Simulation summary

Within DFT-HSE06, β-magnesium molybdate [C2/m, no. 12] is found to have a lattice constant a of 10.299 Å, a lattice constant b of 9.310 Å, a lattice constant c of 7.026 Å and a cell angle β of 106.65 degrees. Within BEEF-vdW, Ba2NiWO6 [Fm-3m] is found to have a lattice constant a of 8.172 Å. As measured, Ba2NiWO6 (Fm-3m) has a = 8.067 Å (powder XRD). Within DFT-r2SCAN, LaY5As6 [C2/m, no. 12] is found to have a lattice constant a of 7.215 Å, a lattice constant b of 12.50 Å, a lattice constant c of 7.215 Å, a density of 5.594 g/cm³, a mean distance to the nearest neighbour of 2.910 Å and a β of the conventional cell of 109.5 °. Within DFT-r2SCAN, the point defect Cl_{O} in Ti3Cu3O [Fd-3m, no. 227] (site fraction 1/4) is found to have a lattice constant a of 11.31 Å, a mean distance from the doped site to its 6 nearest neighbours of 2.306 Å and a change in volume per atom of 3.592 %. Within DFT-PBEsol, the point defect Te_{P} in W2Fe3P [P63/mmc, no. 194] (site fraction 1/6) is found to have a lattice constant a of 4.744 Å, a lattice constant c of 7.348 Å, a mean distance from the doped site to its 6 nearest neighbours of 2.447 Å and a change in volume per atom of 2.207 %. Within DFT-r2SCAN, SrNbIr2Al [I-4m2, no. 119] is found to have a lattice constant a of 4.253 Å and a lattice constant c of 11.11 Å. Within DFT-r2SCAN, ordered In0.8Al0.2As [R3m, no. 160] is found to have a lattice constant a of 4.257 Å, a lattice constant c of 52.20 Å, a density of 5.234 g/cm³ and a mean distance to the nearest neighbour of 2.583 Å. Within DFT-r2SCAN, dinickel germanide [P-62m, no. 189] (+1% (0001) biaxial strain) is found to have a lattice constant a of 6.545 Å, a lattice constant c of 2.848 Å, a density of 8.960 g/cm³, a mean distance to the nearest neighbour of 2.379 Å, a shortest distance from Ge to its first shell of neighbours of 2.338 Å and a longest distance from Ge to its first shell of neighbours of 2.505 Å. Within DFT-r2SCAN, the point defect N_{P} (site 2 of 3) in Al7P3AsSb3 [R3m, no. 160] (site fraction 1/9) is found to have a lattice constant a of 4.061 Å, a lattice constant c of 70.11 Å, a mean distance from the doped site to its 4 nearest neighbours of 2.057 Å and a change in volume per atom of -2.657 %. Ti4NbAl11 [P4mm, no. 99] was studied in DFT-r2SCAN, where its lattice constant a equals 3.908 Å and its lattice constant c equals 16.49 Å. gadolinium cuprate [I4/mmm, no. 139] (at p = 2 GPa) was studied in DFT-PBEsol, where its lattice constant a equals 3.845 Å, its lattice constant c equals 11.71 Å, its density equals 8.479 g/cm³, its mean distance to the nearest neighbour equals 2.111 Å, its shortest distance from O to its first shell of neighbours equals 1.923 Å and its longest distance from O to its first shell of neighbours equals 2.253 Å. In experiments on Gd2CuO4 (I4/mmm) at ambient pressure, a = 3.892, c = 11.878 Å (295 K, X-ray diffraction). Within DFT-r2SCAN, the point defect In_{Mo} in TaMoN [P4/nmm, no. 129] (site fraction 1/8) is found to have a lattice constant a of 3.066 Å, a lattice constant c of 7.997 Å, a mean distance from the doped site to its nearest neighbour of 2.467 Å and a change in volume per atom of 1.574 %.